Simulation summary

Cs2MnCl4 in I4/mmm
functional: PBEsol+SOC
remark: not the ground state
max. atomic spin moment m$_s$: 4.443 μB
maximum absolute site-resolved orbital moment m$_{orb}$: 0.003 μB
experiment: ordered moment 4.9 μB (α (low-temperature, K2NiF4 type), for Mn, 4.2 K, neutron diffraction)

RbOsF$_6$ in R$\bar{3}$, fixed KOsF$_6$ cell
functional: HSE06 hybrid DFT
max. atomic spin moment m$_s$: 1.723 μB

monoclinic FeNbO4 in P2/c, +1% biaxial strain in the (001) plane
functional: LDA+U
max. atomic spin moment m$_s$: 4.205 μB

RuScBa2O6 in Fm-3m, cubic
functional: HSE06 hybrid DFT
remark: not the ground state
max. atomic spin moment m$_s$: 1.817 μB
experiment: ordered moment 2.04 μB (for Ru, 3 K, neutron powder diffraction)

VNbW$_2$O$_{10}$ in P4mm
functional: r2SCAN meta-GGA
max. atomic spin moment m$_s$: 0.686 μB

TiCr$_2$NbO$_8$ in C222
functional: HSEsol
max. atomic spin moment m$_s$: 2.529 μB

C$_2$CuN$_2$Se$_2$ in C2/m, at a pressure of 2 GPa
functional: HSE06+D3(BJ)
remark: doubtful
max. atomic spin moment m$_s$: 0.381 μB

Ag$_2$AlFeS$_4$ in I$\bar{4}$
functional: MVS
max. atomic spin moment m$_s$: 3.747 μB

WRe3S6Te2 in P3m1
functional: HSE12s
max. atomic spin moment m$_s$: 0.571 μB

CoPtF$_6$ in P$\bar{3}$1c
functional: DFT (PBEsol)
max. atomic spin moment m$_s$: 2.547 μB

SrNiF$_4$ in Cmc2$_1$
functional: DFT (PBEsol)
remark: not the ground state
max. atomic spin moment m$_s$: 1.679 μB

MnSe in P63/mmc
functional: HSE06 hybrid DFT
remark: not the ground state
max. atomic spin moment m$_s$: 4.443 μB

CsAgTeS$_3$ in P2$_1$/c, Cd-on-Ag substitution, 1 in every 4 substituted
functional: DFT (PBEsol)
max. atomic spin moment m$_s$: 0.068 μB